When In2SSe2 [C2/m] is calculated with DFT-PBEsol, the lowest optical phonon frequency at Γ (imaginary shown as negative) is 37.53 1/cm. We ran DFT (r2SCAN) on La3NiAl3Si2 [P-62m] and found that its principal component of the electric field gradient at the lanthanum site is 5.74 ×10²¹ V/m², its asymmetry parameter of the electric field gradient at La is 0.47, its modulus of the lanthanum nuclear quadrupole coupling e²Qq/h is 28.6 MHz, its max. NQR freq. (La) is 5.98 MHz, its principal component of the electric field gradient at the nickel site is 3.24 ×10²¹ V/m² and its asymmetry parameter of the electric field gradient at Ni is 0.11. We ran hybrid DFT (HSE06) on Sr2YNbO6 (strontium yttrium niobate) [Fm-3m] and found that its computed energy gap is 4.53 eV. As measured, Sr2YNbO6 (P21/c) has a band gap of 3.9 eV (powder, diffuse reflectance). When a native Cl interstitial in DyNa3Cl6 [P21/c] is calculated with hybrid DFT (HSE06) (remark: 4f levels left out), the ε(+/−) − Ev is 1.81 eV and the Ec − ε(+/−) is 4.95 eV. We ran DFT (r2SCAN) on Ir3RhBa2O12 [C2] and found that its Rh spin moment magnitude (with SOC) is 0.08 μ_B and its net spin magnetisation including spin-orbit coupling is 0.07 μB per formula unit. When Sn2InV2 [Cmce] is calculated with DFT (r2SCAN), the D(EF) with spin-orbit interaction is 0.41 per eV per atom. When Pd2SrO4 [I41/a] is calculated with DFT (r2SCAN), the elastic tensor component C11 is 134 GPa, the elastic tensor component C12 is 76.9 GPa, the elastic tensor component C13 is 80.9 GPa, the elastic tensor component C33 is 274 GPa, the elastic tensor component C44 is 45.6 GPa and the elastic tensor component C66 is 38.7 GPa. When ScBiTe3 [R3m] is calculated with r²SCAN + spin-orbit coupling (remark: The undoped crystal's own electrons and holes change the coefficient by 10 μV/K or more up to 10¹⁹ per cm³ at 300 K, up to 10¹⁹ at 600 K and up to 10²⁰ at 900 K, and the second set's often at heavier doping and lower temperature too. Those values hang on the gap, and on giving electrons and holes the same relaxation time. r2SCAN usually makes a gap too narrow. HSE06 gives these bands a gap of 0.02 eV), the Seebeck coefficient S of the undoped material at 600 K is 14 uV/K and the Seebeck coefficient S of the undoped material at 900 K is 30 uV/K.